3R-CuScO2 by PBEsol → ρ_calc 4.627 g/cm³, average nearest-neighbor distance ⟨dNN⟩ 1.891 Å, a 3.207 Å, unit-cell parameter c 16.98 Å, Sc-site bond length averaged over the 6 nearest neighbours 2.111 Å; vs lab value: a = 3.223, c = 17.071 Å (3-layer polytype, powder X-ray diffraction)
Be2LiKF6 (I-42d, tetragonal) by r2SCAN+rVV10 → ρ_calc 2.38 g/cm³, E_hull (compound itself excluded from the hull) 10 meV/atom, atomization energy per atom 4.97 eV per atom
Rb2AgFeCl6 (R-3m) by r2SCAN+rVV10 → ρ_calc 3.47 g/cm³, E_hull (compound itself excluded from the hull) 17 meV/atom, atomization energy per atom 3.33 eV per atom
GdNaSe2 (R-3m, rhombohedral) by r2SCAN+rVV10 → ρ_calc 5.47 g/cm³, E_hull (compound itself excluded from the hull) -131 meV/atom, atomization energy per atom 4.66 eV per atom
V3Fe5O12 (R3, rhombohedral) by r2SCAN+U → ρ_calc 5.11 g/cm³, E_hull (compound itself excluded from the hull) 4 meV/atom
Re3GdB2 (P6/mmm, hexagonal) by r2SCAN → ρ_calc 14.70 g/cm³, atomization energy per atom 6.68 eV per atom, total DOS at the Fermi energy 0.65 per eV per atom
BePt2 (I4/mmm, tetragonal) by r2SCAN → ρ_calc 17.44 g/cm³, atomization energy per atom 5.64 eV per atom, total DOS at the Fermi energy 0.33 per eV per atom
CdZnSc2 (Fm-3m, cubic) by PBEsol → ρ_calc 5.649 g/cm³, average nearest-neighbor distance ⟨dNN⟩ 2.946 Å, a 6.803 Å, Zn–neighbour distance averaged over the 8 closest atoms 2.946 Å, Cd–neighbour distance averaged over the 8 closest atoms 2.946 Å
monoclinic NbTe2 (C2/m, monoclinic) by r2SCAN+rVV10 → ρ_calc 7.23 g/cm³, E_hull (compound itself excluded from the hull) -52 meV/atom, atomization energy per atom 4.47 eV per atom, total DOS at the Fermi energy 0.36 per eV per atom; vs lab value: density = 7.62 g/cm³
Bi2AuLa (P4/nmm, tetragonal) by r2SCAN → ρ_calc 11.10 g/cm³, E_hull (compound itself excluded from the hull) 66 meV/atom, atomization energy per atom 3.70 eV per atom, total DOS at the Fermi energy 0.38 per eV per atom
CuPd2Mg (I4/mmm, tetragonal) by r2SCAN → ρ_calc 8.80 g/cm³, E_hull (compound itself excluded from the hull) -11 meV/atom, atomization energy per atom 3.93 eV per atom, total DOS at the Fermi energy 0.22 per eV per atom
SnRh2Ni2La (Cmmm, orthorhombic) by r2SCAN → ρ_calc 9.36 g/cm³, E_hull (compound itself excluded from the hull) 38 meV/atom, atomization energy per atom 5.06 eV per atom, total DOS at the Fermi energy 0.62 per eV per atom